Calculated properties

At the r²SCAN+rVV10 level, P21/m V2O5(001) on Fm-3m SrF2(111) shows a W_sep of 0.217 J m-2, a minimum distance across the interface d_min of 2.71 Å and an interface dipole of -0.249 eV. At the GGA-PBEsol level, TlSnBi in R3m shows a mean atomic volume of 33.3 A^3/atom. At the r2SCAN meta-GGA level, CaLa₂YRu in P4/mmm shows a Ca 3d projected DOS at the Fermi level (states/eV per Ca atom) of 0.52, a La 5d projected DOS at the Fermi level (states/eV per La atom) of 1.11, a La 4f projected DOS at the Fermi level (states/eV per La atom) of 0.10, an Y 4d projected DOS at the Fermi level (states/eV per Y atom) of 0.89 and a Ru 4d projected DOS at the Fermi level (states/eV per Ru atom) of 0.19. Measurements on La3CuGeSe7 (P63) find a volume of 25.46 Å³/atom (diffraction). At the revPBE+D3 level, La₃CuGeSe₇ in P6₃ shows a mean atomic volume of 24.6 A^3/atom. At the r2SCAN meta-GGA level, Sr₄N₂F₅ in Immm shows a d ln μ/d ln V of the magnetic moment μ of 0.05 and a hydrostatic bulk modulus of 63.1 GPa. According to r²SCAN with HSE06 band edges, O vacancy in LaCuOS in P4/nmm (remark: further charges may be stable) has an E(+2/+1) - E_VBM of 1.31 eV, an E_CBM - E(+2/+1) of 1.58 eV, an E(+1/0) - E_VBM of 2.21 eV and an E_CBM - E(+1/0) of 0.68 eV. According to r²SCAN+rVV10, BiTiAsO₅ in P1̄ has a Bi 6s orbital occupancy per atom of 1.7, a bismuth 6s band centre (filled states only, valence band top at zero) of -8.65 eV, a Bi 6p orbital occupancy per atom of 1.4, a bismuth 6p band centre (filled states only, valence band top at zero) of -3.97 eV, a Ti 3d orbital occupancy per atom of 2.0 and a titanium 3d band centre (filled states only, valence band top at zero) of -3.60 eV. According to r²SCAN+rVV10, BaBS3 in P1 has an effective hole mass along a direction tilted 18° from the normal to the a–b plane of 1.4 m_0, a hole effective mass along a direction 12° from [11̄0] of 1.9 m_0 and a hole effective mass along a direction 14° from [110] of 3.8 m_0. At the r²SCAN+rVV10 level, CoNiSi2 in Pmc21 shows a calculated energy gap of 0.00 eV. Experiment gives MgCr2O4 (Fd-3m) a = 8.338 Å (spinel, 298 K). At the SCAN level, spinel MgCr₂O₄ shows a cell parameter a of 8.314 Å. According to r²SCAN+rVV10, Cs₄Pr₆OsI₁₃ in C2/m has a conduction-band effective mass at 14° from the normal to the (001) plane of 2.9 m_0, an electron m* at 14° relative to the a axis of 5.3 m_0 and a me*[010] of 5.9 m_0. At the HSE06 + SOC level, mobile electrons in InP₄N₇ in Pmn2₁ shows a thermoelectric power at 300 K and a carrier density of 1e+18 cm⁻³ of -481 μV K⁻¹, a thermoelectric power at 300 K and a carrier density of 1e+19 cm⁻³ of -289 μV K⁻¹, a thermoelectric power at 300 K and a carrier density of 1e+20 cm⁻³ of -148 μV K⁻¹ and a thermoelectric power at 300 K and a carrier density of 1e+21 cm⁻³ of -92 μV K⁻¹. At the r2SCAN meta-GGA level, Ba₂Ca(BO₃)₂ in C2/m shows a mean force-constant self-term for Ba of 103 N/m, a mean force-constant self-term for Ca of 164 N/m, a mean force-constant self-term for B of 594 N/m and a mean force-constant self-term for O of 279 N/m. At the r2SCAN meta-GGA level, a NdNi₂Bi₂(211) slab in P4/nmm (spin-unpolarized) (remark: perhaps lowered by a distortion) shows a surface formation energy of 0.69 J m-2. At the r²SCAN+D3(BJ)-ATM+SOC level, ZrTa₃Si₄Te₄ in I4mm (-1.2% isotropic strain within the (001) plane) shows a density of electronic states g(E) within roughly 0.4 eV on either side of the Fermi level of 0.347 states/eV per atom, a strain energy per atom of 4.359 meV/atom and an average in-plane stress (tensile positive) of -2.793 GPa. According to r2SCAN meta-GGA, Ti₃Ru₄Zn in R3̄m has a D(EF) of 0.59 per eV per atom. According to r2SCAN meta-GGA, a colusite Cu₁₃Ge₃MoS₁₆(110) slab (outermost layer half a layer of Cu₃GeS₄, subsurface Cu₃GeS₄ and Cu₄MoS₄) has a perpendicular relaxation of the outermost germanium atoms away from the slab's central plane of -0.45 Å. According to vdW-DF2, HfSnSe₄ in P1̄ has a mean atomic volume of 29.3 A^3/atom. According to HSE06 + SOC, the junction between ZnO and Mg₀.₁₈₇₅Zn₀.₈₁₂₅O, coherently strained to (101̄0)-oriented ZnO has a barrier height for electrons going from the first layer to the second layer of 0.232 eV, a calculated band gap of the first layer of 2.47 eV and a calculated band gap of the second layer of 2.84 eV. At the r²SCAN shifted to the HSE06 gap + SOC level, Cs₂TlCl₃ in R3̄c shows an ordinary index no at 589 nm (E ⊥ c) of 1.78 and a refractive index along the c axis at 589 nm of 1.83. According to r2SCAN meta-GGA, BaPt₂GeSi in P4/nmm has a real part of the dielectric function at 633 nm of -8.2 and an imaginary relative permittivity (2nk) at 633 nm of 15. According to r²SCAN+rVV10, La₁₀Sb₃Te₃ in P6̄2m has a ρ of 6.87 g cm⁻³, a signed distance to the hull of all other phases (positive above) of 31 meV/atom, a cohesive energy of 4.91 eV/atom and a density of states at the Fermi energy of 0.70 per eV per atom. At the r2SCAN meta-GGA level, Y2NiPdGa4 in Amm2 shows a mean atomic volume of 17.7 A^3/atom. At the r2SCAN meta-GGA level, a WCoB(001) slab in Pnma (spin-unpolarized) shows a workfunction of 4.68 eV. At the HSE06 hybrid DFT level, Zn₇Al₂O₁₄H₁₄Br₆F₄ in P1̄ shows a calculated energy gap of 2.80 eV. According to r2SCAN meta-GGA, Ca₃NpN₄ in I4/mmm has a density of states effective mass for electrons of 11 m_0, a conduction-band effective DOS at 300 K of 9.6e+20 cm^-3, a gap to the next-higher conduction band in the same spin channel of 0.01 eV, a m*_DOS,h of 25 m_0, a valence-band effective DOS at 300 K of 3.1e+21 cm^-3 and a splitting between the top valence band and the next same-spin band of 0.10 eV. According to r²SCAN+rVV10, Y₅Te₅S₂ in C2/m has an E_form of -1.85 eV/atom. At the r2SCAN meta-GGA level, La₃Ag₂Ga in P3̄m1 shows a bare plasma frequency ωpl of 2.73 eV, a √⟨v_F²⟩ of 3.07 ×10⁵ m/s, an interconnect figure of merit ρλ of 23.2 ×10⁻¹⁶ Ω m², a lowest plasma frequency ωp of 2.59 eV, a maximum plasma frequency of 2.79 eV and a ρ × λ (best axis) of 22.5 ×10⁻¹⁶ Ω m². According to r2SCAN meta-GGA, KInAs in C2/m has a mean atomic volume of 31.2 A^3/atom. At the BEEF-vdW level, InSb3STe5 in Cm shows a mean atomic volume of 33.5 A^3/atom. According to r²SCAN+rVV10, Sr2Ga in C2/m has a ρ of 3.41 g cm⁻³, a signed distance to the hull of all other phases (positive above) of 24 meV/atom, a cohesive energy of 2.62 eV/atom and a density of states at the Fermi energy of 0.81 per eV per atom. According to r2SCAN meta-GGA, CaSrMgMoO₆ in F4̄3m has a lowest optical phonon frequency at Γ (imaginary shown as negative) of -181.2 1/cm, a one-third of the trace of the high-frequency dielectric tensor of 4.498, a direction-averaged n(0) of 2.121 and an optical birefringence (extraordinary minus ordinary) of 0.000.